Calculated properties

LaTeBr in P4/nmm / a learned potential, at 300 K with vibrations, on a structure that the potential relaxed and DFT didn't / V(300 K) from an ML potential including phonons: 30.17 Å^3/atom
KAuO2 (potassium gold oxide) in Pmmm / HSE06 / theoretical Eg (direct): 3.41 eV
Ge, -0.75% (001) biaxial strain / PBEsol on HSE06 bands + spin-orbit coupling (remark: doubtful) / hole mobility μ⊥ at 300 K (perpendicular to the strain plane): 2876 cm² V⁻¹ s⁻¹ [expt.: unstrained Ge (Fd-3m): hole mobility 1900 cm²/(V s) (bulk)]
InAlN2 (indium aluminum nitride) in R-3m / PBEsol / polycrystalline shear modulus in the Voigt-Reuss-Hill approximation: 134.7 GPa / VRH Young's modulus: 334.2 GPa / C11: 411.4 GPa / C12: 133.4 GPa / C13: 93.30 GPa
Na6Mn5Te8 (sodium manganese telluride) in Cm / r2SCAN (remark: the magnetic order is undecided) / maximum on-site magnetic moment: 4.39 Bohr magnetons / saturation magnetization: 0.10 T / E(lowest non-FM order) − E(FM): -117 meV per magnetic atom
Al2SeS in P63mc, two-dimensional (2D) nanosheet, layer count 1 / optB88-vdW / cleavage energy Ecl: 0.34 J/m^2
CrB-type NiB / PBE / atomic volume: 8.1 Å^3/atom [expt.: volume 8.02 Å³/atom (diffraction)]
K2Sn2BiAs (potassium tin bismuth arsenide) in Pmn21 / r2SCAN with spin-orbit coupling / VB-edge spin splitting Δv from r2SCAN: 180 meV / r2SCAN share of the spin texture along one axis near the VBM: 99 % / r2SCAN overall share of valence-band-edge spins along a single axis: 90 % / r²SCAN spin-splitting energy ΔE at the CBM: 68 meV